Calculated properties

Crystal & Space group & Case & Theory & Remark & Result & observed \\
\hline
hexagonal InMgSm & P$\bar{6}$2m, no. 189 & - & r2SCAN meta-GGA & - & volume per atom 26.4 Å^3/atom & volume = 26.23 Å³/atom (diffraction) \\
tetragonal Fe$_2$O$_5$ & I422, no. 97 & - & r²SCAN+U & - & formation enthalpy -0.94 eV atom⁻¹ & - \\
hexagonal AlTi$_2$N & P6$_3$/mmc, no. 194 & dilute As impurity & r2SCAN meta-GGA & it replaces Al & solution energy at the solubility limit 0.65 eV; change in volume on solute incorporation -3.1 Å³ per solute atom & - \\
rhombohedral Pb$_2$Ge$_2$STe$_3$ & R3m, no. 160 & +3.6% (0001) biaxial strain & HLE17 & - & calculated energy gap 1.20 eV & - \\
orthorhombic Sn$_2$Ag$_4$Y$_3$Si$_2$ & Immm, no. 71 & - & r2SCAN meta-GGA & - & mean imaginary part of the interband dielectric function from 800 to 2500 nm 21 & - \\
sulvanite-type VCu$_3$Te$_4$ & P$\bar{4}$3m, no. 215 & substitutional Sb on the Te site (Sb$_{\mathrm{Te}}$), at the defect's most favorable μ limit & r²SCAN+rVV10 with HSE06 band edges & - & formation energy E$_f$ of the defect with charge 0 for a Fermi level at the top of the valence band 1.35 eV; formation energy E$_f$ of the defect with charge -1 for a Fermi level at the top of the valence band 1.52 eV & - \\
tetragonal AlAu$_4$Ag$_2$Sr$_2$ & I4/mmm, no. 139 & - & r2SCAN meta-GGA & - & unscreened Drude ħω_p 5.92 eV; smallest principal Drude plasma energy ħω_p 5.45 eV; lowest plasmon energy 9.93 eV; Q$_{LSP}$ (−ε′/ε″) at 633 nm 0.62; solar energy absorption of an opaque layer 28 %; luminous transmittance of a 10 nm thick film 31 % & - \\
trigonal IrAgK$_2$Cl$_6$ & P$\bar{3}$m1, no. 164 & +1% [1$\bar{1}$00] uniaxial strain, lateral dimensions fixed & MACE-MPA-0 (machine-learned potential) & - & strain energy 0.199 meV per atom; uniaxial stress (tension positive) 0.214 GPa & - \\
tetragonal BaMgSi & P4/nmm, no. 129 & - & DFT (PBEsol) & without LO-TO splitting & highest Γ-point phonon frequency 303 cm^-1 & - \\
cubic Fe$_4$RuV & F$\bar{4}$3m, no. 216 & - & MACE-MPA-0 (machine-learned potential) & - & lowest zone-center optical phonon frequency (negative if imaginary) 120.8 cm^-1 & - \\
Pr4O4(PO4)Cl & Pmn21 & - & r2SCAN meta-GGA & - & electronic dielectric constant 3.67; ε$_0$ − ε$_∞$ 13.6; refractive index n 1.92; n$_{max}$ − n$_{min}$ 0.095; below-gap reflectance 0.099; electronic polarisability 25.4 Å³ per formula unit & - \\
Ba10Bi7Sb3O30 & P-1 & Cl on O's site, site 2i at 0.37 0.57 0.12, in the growth that favours it most & r²SCAN with HSE06 band edges & further charges may be stable & formation energy E$_f$ of the defect with charge +1 for a Fermi level at the top of the valence band 2.15 eV; formation energy E$_f$ of the defect with charge -1 for a Fermi level at the top of the valence band 4.05 eV & - \\
Cs3K2OsO6 & C2/m & - & HSE06 hybrid DFT & - & largest absolute integrated magnetization in any Os atomic sphere 0.44 μB & - \\
orthorhombic YTiB4 & #71 & on the lattice of YZrB4 & r2SCAN meta-GGA & - & nearest-neighbor distance averaged over all atoms 2.107 Å; mean bond length between the Ti site and its 12 nearest neighbours 2.623 Å & - \\
La3YSc4Sb4 & I4mm & +1.8% shear strain between [001] and [100] & PET-MAD-S 1.6 (machine-learned potential) & without LO-TO splitting & highest Γ-point phonon frequency 237 cm^-1 & - \\
cubic InRhGd$_4$ & F$\bar{4}$3m, no. 216 & 155Gd Mössbauer parameters & r2SCAN meta-GGA & - & mean IS (vs. SmPd$_3$ source) 0.12 mm/s & - \\
triclinic C$_{17}$H$_{11}$Cl$_6$NO$_4$ & P$\bar{1}$, no. 2 & - & r²SCAN+rVV10 & - & electron occupation of the 2p subshell per carbon atom 2.5; band center ε_2p − E$_{VBM}$ of occupied C states -5.11 eV; electron occupation of the 1s subshell per hydrogen atom 0.7; band center ε_1s − E$_{VBM}$ of occupied H states -5.13 eV; electron occupation of the 2p subshell per oxygen atom 4.4; band center ε_2p − E$_{VBM}$ of occupied O states -3.43 eV & - \\
Na2HfGeTe4 & P2/m & - & r²SCAN with spin–orbit coupling & - & bandgap (r2SCAN, SOC included) 0.39 eV & - \\
orthorhombic Be$_2$TaHf$_2$Ge$_2$ & Immm, no. 71 & - & r2SCAN meta-GGA & - & theoretical density 11.08 g/cm^3; energy of cohesion 5.68 eV atom⁻¹; electronic DOS g(E$_F$) 0.25 per eV per atom & - \\
monoclinic Pb$_2$KSbCl$_8$ & P2/m, no. 10 & - & r²SCAN+rVV10 & - & principal component of the electric field gradient at the potassium site 1.21 ×10²¹ V/m²; η$_Q$(K) 0.18; abs(C$_Q$) for K 1.76 MHz; highest K NQR frequency 0.886 MHz; principal component of the electric field gradient at the lead site -9.20 ×10²¹ V/m²; η$_Q$(Pb) 0.69 & - \\
cubic ZrBaO$_3$ & Pm$\bar{3}$m, no. 221 & - & HSE06 hybrid DFT & - & calculated minimum direct band gap 4.98 eV; theoretical density 6.23 g/cm^3; energy above the convex hull of competing phases -48 meV per atom & smallest direct gap = 5.3 eV (cubic perovskite, Γ-Γ), density = 6.24 g/cm³ (cubic perovskite) \\
albite AlNaSi$_3$O$_8$ & - & free holes & HSE06 with spin–orbit coupling & The holes are so heavy that they may hop rather than move in bands, which the calculation assumes & peak thermoelectric power factor per relaxation time at room temperature 8.8 ×10¹⁰ W/(m K² s); peak thermoelectric power factor per relaxation time at 600 K 11 ×10¹⁰ W/(m K² s); peak thermoelectric power factor per relaxation time at 900 K 10 ×10¹⁰ W/(m K² s) & - \\
Sr2CrPt4Ge3 & P-4m2 & - & r2SCAN meta-GGA & - & resistivity × MFP, worst axis 272 ×10⁻¹⁶ Ω m² & - \\
C4H12F3FeN2O4S & P-1 & - & r²SCAN+rVV10 shifted to the HSE06 gap & - & n(589 nm) at 52° from c 1.60; refractive index n at 18° from [100] (λ = 589 nm) 1.61; refractive index at 589 nm for light polarized in a second direction, also 52° from c 1.64 & - \\
cubic PdCoNi$_4$Se$_8$ & F$\bar{4}$3m, no. 216 & - & r2SCAN meta-GGA & - & shortest Co–Se distance 2.34 Å; shortest Ni–Se distance 2.39 Å; shortest Pd–Se distance 2.43 Å & - \\
tetragonal Au$_3$Hf$_2$Mg & P4/mmm, no. 123 & - & HSE06 hybrid DFT & - & lowest zone-center optical phonon frequency (negative if imaginary) 49.13 cm^-1 & - \\
monoclinic GeSb$_4$S$_7$ & P2$_1$/m, no. 11 & Sb-on-Ge antisite (SbGe) & HSE06 hybrid DFT & further charges may be stable & E(-1/+1) - E$_{VBM}$ 1.55 eV; E$_{CBM}$ - E(-1/+1) 0.08 eV & - \\
orthorhombic ordered In$_{0.8}$Ga$_{0.2}$P & Imm2, no. 44 & - & DFT (PBEsol) & - & bulk modulus B 70 GPa & - \\
tetragonal ZnAgCu$_2$ & P4/mmm, no. 123 & - & HSE06 hybrid DFT & doubtful: it relaxed to a cell whose proportions differ from the given one's by over 8% & lowest zone-center optical phonon frequency (negative if imaginary) 115.0 cm^-1 & - \\
trigonal InBa$_3$Sb$_2$O$_9$ & P$\bar{3}$m1, no. 164 & - & r2SCAN meta-GGA & metallic, and in good metals electrons carry most of the heat & Pugh ratio (K/G) 1.70; speed of longitudinal sound waves 6.09 km/s; transverse elastic wave velocity v$_t$ 3.50 km/s; average sound speed v$_{avg}$ 3.88 km/s; T$_{Debye}$ 473 K; theoretical minimum κ$_L$ 1.2 W/m-K & - \\
rhombohedral WMn$_3$O$_6$ & R$\bar{3}$, no. 148 & - & r²SCAN, with HSE06's ε∞ & - & highest optical phonon frequency for q → 0 including the nonanalytic term 783 cm^-1 & - \\
orthorhombic Ag$_2$Na$_4$Br$_3$Cl$_3$ & Amm2, no. 38 & - & HSE06 hybrid DFT & - & calculated energy gap 3.23 eV & - \\